Comparing methods with experiment: bulk modulus

### CrVO4-type FePO4
| source | value | notes |
|---|---|---|
| r2SCAN+U | 111 GPa | calculated |
| lab | 104 GPa | high-pressure neutron powder diffraction |

### USb (Pm-3m)
| source | value | notes |
|---|---|---|
| PET-OMat-S (machine-learned potential) | 74.8 GPa | calculated |
| PBEsol | 93.86 GPa | calculated |
| r2SCAN | 82 GPa | calculated |
| lab | 84 GPa | 8-coordinate, high-pressure phase |

### rock-salt CaO (Fm-3m)
| source | value | notes |
|---|---|---|
| PBE0 | 115 GPa | calculated |
| HSE06 | 114.7 GPa | calculated |
| LDA | 129.2 GPa | calculated |
| lab | 114.7 GPa | lime, single crystal, 298 K, adiabatic |
| lab | 112 GPa | 300 K, adiabatic |
| lab | 111 GPa | lime, 298 K, isothermal |
| lab | 105.9 GPa | polycrystal, 298 K, adiabatic |

### α-V2O5 (Pmmn)
| source | value | notes |
|---|---|---|
| r2SCAN+U+rVV10 | 79 GPa | calculated |
| PBEsol | 57.25 GPa | calculated |
| r2SCAN | 65 GPa | calculated |
| lab | 50 GPa | - |

### Rb (Im-3m)
| source | value | notes |
|---|---|---|
| PBEsol | 2.96 GPa | calculated |
| LDA | 3.6 GPa | calculated |
| PBE | 2.78 GPa | calculated |
| lab | 2.6 GPa | cubic, 298 K |
| lab | 3 GPa | - |
| lab | 2.5 GPa | bcc |
| lab | 3.06 GPa | - |

### rock-salt PuS
| source | value | notes |
|---|---|---|
| PBEsol | 88.94 GPa | calculated |
| MACE-MPA-0 (machine-learned potential) | 80.4 GPa | calculated |
| lab | 119 GPa | - |

### rock-salt PbTe
| source | value | notes |
|---|---|---|
| PBE0 | 42.6 GPa | calculated |
| r2SCAN | 42.06 GPa | calculated |
| PBEsol | 45.03 GPa | calculated |
| lab | 40.1 GPa | - |

### tremolite Ca2Mg5Si8O22(OH)2
| source | value | notes |
|---|---|---|
| r2SCAN | 86 GPa | calculated |
| lab | 85 GPa | tremolite, single crystal, linear P-V fit, DAC single-crystal XRD |

### gamma-Y2Si2O7
| source | value | notes |
|---|---|---|
| PBE | 131.9 GPa | calculated |
| r2SCAN+rVV10 | 145.2 GPa | calculated |
| r2SCAN | 143 GPa | calculated |
| lab | 112 GPa | γ, ceramic |

### YB4 (P4/mbm)
| source | value | notes |
|---|---|---|
| PBE | 178 GPa | calculated |
| r2SCAN+rVV10 | 185 GPa | calculated |
| r2SCAN | 184 GPa | calculated |
| lab | 185 GPa | powder, high-pressure X-ray diffraction |

### alpha-Bi2Se3
| source | value | notes |
|---|---|---|
| PBE | 11.2 GPa | calculated |
| LDA | 44.2 GPa | calculated |
| r2SCAN | 23 GPa | calculated |
| lab | 53 GPa | rhombohedral tetradymite, 300 K, high-pressure powder XRD |

### rock-salt LaAs
| source | value | notes |
|---|---|---|
| PBE | 65.62 GPa | calculated |
| LDA | 76.77 GPa | calculated |
| PBEsol | 71.33 GPa | calculated |
| lab | 92 GPa | - |

### 1T-IrTe2
| source | value | notes |
|---|---|---|
| r2SCAN | 52 GPa | calculated |
| r2SCAN+D4 | 61 GPa | calculated |
| PBEsol | 67 GPa | calculated |
| lab | 126 GPa | - |

### As4S4 (C2/c)
| source | value | notes |
|---|---|---|
| r2SCAN+D4 | 12 GPa | calculated |
| r2SCAN | 7 GPa | calculated |
| lab | 10.9 GPa | single crystal, high-pressure single-crystal X-ray diffraction |

### zircon-type YAsO4
| source | value | notes |
|---|---|---|
| PBEsol | 136.6 GPa | calculated |
| HSE06 | 136 GPa | calculated |
| r2SCAN | 140 GPa | calculated |
| lab | 142 GPa | zircon, powder, 300 K, high-pressure XRD |

### zeta-Fe2N
| source | value | notes |
|---|---|---|
| PBEsol | 260 GPa | calculated |
| lab | 162 GPa | ζ |